Ti5Ge4(010) slab [Pnma], Ge termination above Ti / DFT (r2SCAN) / specific surface energy: 1.64 J/m2
TiRu5Ga4 [P4/mmm] / DFT (r2SCAN) / magnetic moment: 0.05 μ_B/atom
Al2SiS [I-42d], electrons in the conduction band / r2SCAN + spin-orbit coupling / thermoelectric power (TEP) at 900 K with doping of 1e+18 per cubic centimetre: -596 uV/K / thermoelectric power (TEP) at 900 K with doping of 1e+19 per cubic centimetre: -399 uV/K / thermoelectric power (TEP) at 900 K with doping of 1e+20 per cubic centimetre: -215 uV/K / thermoelectric power (TEP) at 900 K with doping of 1e+21 per cubic centimetre: -83 uV/K
BaLaMg4Pt2 [Amm2] / DFT (r2SCAN) / elastic constant C11: 78.6 GPa / elastic constant C12: 49.8 GPa / elastic constant C13: 24.2 GPa / elastic constant C22: 79.7 GPa / elastic constant C23: 39.9 GPa / elastic constant C33: 73.2 GPa
BaSr2S3 [P-3m1], holes / r2SCAN + spin-orbit coupling / thermoelectric power (TEP) at 900 K with doping of 1e+18 per cubic centimetre: 749 uV/K / thermoelectric power (TEP) at 900 K with doping of 1e+19 per cubic centimetre: 551 uV/K / thermoelectric power (TEP) at 900 K with doping of 1e+20 per cubic centimetre: 356 uV/K / thermoelectric power (TEP) at 900 K with doping of 1e+21 per cubic centimetre: 180 uV/K
Cr4GaB4 [Immm] / DFT (r2SCAN) / magnetic moment: 0.00 μ_B/atom
KBiSeTe [R3m] / PET-MAD-S 1.6 (machine-learned potential) / ΔEf: -0.83 eV per atom
Sc3N2 [P-3m1] / DFT (r2SCAN) / centroid of the Sc-projected phonon DOS: 262 cm^-1 / centroid of the N-projected phonon DOS: 465 cm^-1
CoNi2Zn [Pmmm] / DFT (r2SCAN) / saturation magnetisation μ_0M_s: 0.73 T / DOS spin polarization at EF: -63 %
RuRh5Pt6 [Immm] / DFT (r2SCAN) / average net Bader charge per Ru atom: 0.46 e / average net Bader charge per Rh atom: 0.17 e / average net Bader charge per Pt atom: -0.22 e
MgPt3O6 [Cmmm], point defect V_Pt, site 2b at 0.5 0 0, in equilibrium with the phases into which the crystal would decompose / r2SCAN with HSE06 band edges (remark: further charges may be stable) / charge-state 0 formation energy (EF at the VB maximum): 2.42 eV / charge-state -1 formation energy (EF at the VB maximum): 2.47 eV / charge-state -2 formation energy (EF at the VB maximum): 2.70 eV
Ti6NbMo2 [P-3m1] / DFT (r2SCAN) / width of the hyperbolic region: 0.00 eV / average interband ε₂ between 800 and 2500 nm: 55
NdZn3 [Pnma] / DFT (r2SCAN) / electron-phonon resistivity at 300 K: 76.0 μΩ cm
Al5AsSb4 [Imm2] / DFT (r2SCAN) / ΔEf: -0.33 eV per atom
magnesium selenide [P42/mnm] / DFT (r2SCAN) / ΔEf: -1.44 eV per atom [lab value: MgSe (phase not stated): formation enthalpy = -65.2 kcal/mol (298 K)]
Cs3Ag2CoCl9 [P-3m1] / hybrid DFT (HSE06) / theoretical energy gap: 0.00 eV
Mn5Si3-type Zr5Si3(11-22) slab [P63/mcm] / DFT (r2SCAN) / specific surface energy: 1.91 J/m2
C12H12CoN10O2S2 [P21/c] / r2SCAN+rVV10 / opposite-spin valence band edge below the VBM: 0.68 eV / CBM offset between the two spin channels: 0.01 eV
La2ZrNi9 [R-3m] / DFT (r2SCAN) / lanthanum 5d density of states at the Fermi energy per eV per lanthanum atom: 0.33 / lanthanum 4f density of states at the Fermi energy per eV per lanthanum atom: 0.054 / zirconium 4d density of states at the Fermi energy per eV per zirconium atom: 0.79 / nickel 3d density of states at the Fermi energy per eV per nickel atom: 0.69
Ti6NiAl [Pm-3] / DFT (r2SCAN) / volume per atom: 15.7 A^3/atom
MgYZn2Hg [I-4m2] / HSEsol / softest optical mode frequency at q = 0 (negative if unstable): 85.46 cm^-1
Ba2ZrTiO6(100) slab [Fm-3m], Ba2O2 termination above ZrTiO4, from the bulk band edges / hybrid DFT (HSE06) / VBM depth below vacuum: 4.17 eV
La2MgIr4Sb3 [P-4m2] / DFT (r2SCAN) / ħω_p (intraband, unscreened): 3.02 eV / minimum principal-axis bare plasma energy ħω_p,min: 2.66 eV / energy of the lowest plasmon mode: 15.82 eV / absorptance averaged over the solar spectrum in the opaque limit: 50 % / daylight transmission at 10 nm thickness: 28 % / width of the hyperbolic region: 0.00 eV
TaZnGaAl [I-4m2] / DFT (PBEsol) / incompressibility: 138 GPa
silver gallate [P3m1] / DFT (r2SCAN) / D_calc: 7.534 g/cm^3 / average nearest-neighbor distance ⟨dNN⟩: 2.033 Å / a: 2.965 Å / c-axis lattice parameter: 6.066 Å / average distance from the O site to the atoms in its nearest-neighbour shell: 2.170 Å
nickelous oxide [R-3m], -3% uniaxial strain along [1-100] / hybrid DFT (HSE06) / volume per atom: 9.0 A^3/atom [lab value: unstrained NiO (Fm-3m): volume = 9.12 Å³/atom (diffraction)]
ordered CdTe0.75Se0.25 [R3m], hole carriers / HSE06 + spin-orbit coupling / maximum power factor per unit relaxation time (PF/τ) at 300 K: 3.2 ×10¹⁰ W/(m K² s) / maximum power factor per unit relaxation time (PF/τ) at 600 K: 11 ×10¹⁰ W/(m K² s) / maximum power factor per unit relaxation time (PF/τ) at 900 K: 22 ×10¹⁰ W/(m K² s)
KYbSiS4 [P21], at 300 K / DFT (r2SCAN) / median vg of heat-carrying phonons along the κ_max direction: 1.8 km s⁻¹ / median heat-carrier lifetime in the most thermally conductive direction: 8.2 ps
NaSr4Sb3O12 [P21/c] / DFT (r2SCAN) / cV(298 K): 0.429 J/g·K
Ba3Cu17AgP6 [C2/m] / DFT (r2SCAN) / plasma frequency: 3.68 eV / root-mean-square Fermi velocity: 6.10 ×10⁵ m/s / resistivity–mean free path product (ρλ): 24.0 ×10⁻¹⁶ Ω m² / ωp,min: 3.12 eV / maximum Drude plasma frequency: 4.05 eV / ρ × λ (best axis): 20.1 ×10⁻¹⁶ Ω m²
InAl5AsSb5 [P3m1], +3% biaxial strain in the (11-20) plane, other dimensions held / DFT (r2SCAN) / theoretical energy gap: 0.51 eV
GeIrSe [P21], point defect Cl_Se, site 2a at 0.34 0.26 0.94 / r2SCAN with HSE06 band edges / emission linewidth at 300 K for hole capture by the 0 charge state: 0.27 eV